First-principles data

[r²SCAN] YNi₃CuAl [#10]: B0 = 141 GPa
[r²SCAN] Sr₂Ag₁₂Zn₅ [#166]: B0 = 79 GPa
[r²SCAN] NbMnB₂ [#62]: B0 = 254 GPa
[r²SCAN] Y3Ru [Pnma]: B0 = 62 GPa
[r²SCAN] Sr2MgRh4Sn3 [P-4m2]: B0 = 94 GPa
[r²SCAN] CaRhGa₆ [#123]: B0 = 81 GPa
[r2SCAN+rVV10] BaIrSb₂ [#63]: B0 = 75 GPa
[r²SCAN] Ba(BrO3)2·H2O [C2/c]: B0 = 35 GPa
[r2SCAN+rVV10] Cs3Sb2Br9 [P-3m1]: B0 = 16 GPa [measured: bulk modulus 13.1 GPa (trigonal layered halide perovskite, powder, high-pressure synchrotron XRD)]
[r²SCAN] Sc₂Mg₅Al [#38]: B0 = 52 GPa
[r²SCAN] Y3Zn2Al3 [Cmcm]: B0 = 74 GPa
[PET-OMAD-S (machine-learned potential)] ScCu4In [F-43m]: B0 = 120 GPa